DFT results

## LaGaO2S [P4mm, #99]
DFT-r2SCAN results
remark: has imaginary modes; without LO-TO splitting
highest Γ-point phonon frequency: 477 cm-1

## AlB2-type VB2
DFT-r2SCAN results
theoretical band gap: 0.0 eV
experiment: band gap = 0 eV (a metal, no gap)